Simulation summary

| compound | symmetry | case | theory | resistivity ρ at 300 K [uOhm cm] | lab value |
|---|---|---|---|---|---|
| CuWTi | No. 129 | (110) biaxial strain, ε = +1.2% | PBEsol | 14 | - |
| orthorhombic Mo<sub>2</sub>C | - | - | r2SCAN | 34 | resistivity = 57 μΩ cm (orthorhombic) |
| LaMgAg2In2 | P-3m1 | - | r2SCAN | 34 | - |
| PdTe<sub>2</sub> | No. 58 | - | r2SCAN | 43 | PdTe2 (P-3m1): resistivity = 23 μΩ cm (single crystal, 295 K, electrical transport) |
| Sc2IrNi3 | R-3m | - | r2SCAN | 31 | - |
| AlW<sub>3</sub>Nb<sub>4</sub> | No. 47 | - | r2SCAN | 18 | - |
| Al<sub>3</sub>NiRhRu | No. 99 | - | r2SCAN | 8 | - |
| NbZr<sub>2</sub>Si<sub>2</sub> | No. 127 | - | PBEsol | 13 | - |
| CuNb | No. 123 | - | PBEsol | 13 | - |
| NbTi<sub>3</sub>N<sub>4</sub> | No. 221 | - | r2SCAN | 26 | - |
| AuCuLa<sub>2</sub> | No. 38 | - | PBEsol | 63 | - |
| Ni2In3 | P-3m1 | - | PBEsol | 7 | - |